With GW (G₀W₀@HSE06), we obtain for germanium carbide (GeC) (P6₃/mmc) a calculated band gap of 1.07 eV.
Calculations on C₈H₈Ag₂N₆O₁₁Zn (P1̄) with HSE06 yield a calculated band gap of 3.80 eV.
Calculations on Y₅NiSe₄ (I4/m) with r²SCAN yield a calculated band gap of 0.00 eV.
Calculations on Mg₇Be₈InS₁₆ (P1) with r2SCANh yield a calculated band gap of 1.48 eV.
Calculations on Cu2SnSe2S (Cc) with HSE06 yield a calculated band gap of 0.35 eV.
Calculations on MgHg₃Te₄ (R3m) with revM06 yield a calculated band gap of 1.75 eV.
With r²SCAN, we obtain for the (101̄0) Sr₆RhSb₂ surface (P6̄2m) (slab thickness = 7.5 Å) a calculated band gap of 0.00 eV.
With HSE06, we obtain for AgZn₂GaSe₄ (I4̄2m) (+2.4% [110] uniaxial strain, lateral dimensions fixed) a calculated band gap of 1.68 eV.
Calculations on Fr₂V₃O₈ (P4bm) with HSE06 yield a calculated band gap of 3.09 eV.
Measurements on Ag2CdP2S6 (C2/c) find a band gap of 2.49 eV (298 K, diffuse reflectance). Calculations on Ag₂CdP₂S₆ (C2/c) with HSE06 yield a calculated band gap of 2.92 eV.
Calculations on Na₂TaBiO₆ (R3) with v2-sregTM yield a calculated band gap of 1.63 eV.
With HSE12s, we obtain for Mg₄S₃Te (Cm) a calculated band gap of 2.80 eV.
With HSE06, we obtain for C₁₄H₁₈CuN₄O₁₄ (P1̄) a calculated band gap of 4.38 eV.
With HSE06, we obtain for C₁₈H₁₀N₂S₂ (Pmn2₁) a calculated band gap of 3.04 eV.
Calculations on Hf₂ZrNiPd₃As₄ (Pm) with r²SCAN yield a calculated band gap of 0.00 eV.
With r²SCAN, we obtain for Rb₂Ga₂As₂O₇ (P3̄m1) a calculated band gap of 4.66 eV.